Compound, Space group, Theory, Calculated lowest direct bandgap [eV], experiment
Hg2SnSe4, P212121, HSE06, 0.87, -
Li2FeScSi4O12, C2, r²SCAN+U, 3.22, -
TeO2, P-3m1, HSE06, 2.39, "TeO2 (alpha-TeO2 (paratellurite), P41212): smallest direct gap 3.79 eV (powder, diffuse reflectance spectroscopy)"
triclinic NiV3S6 (nickel vanadium sulfide), "P-1, no. 2", HSE06, 0.57, -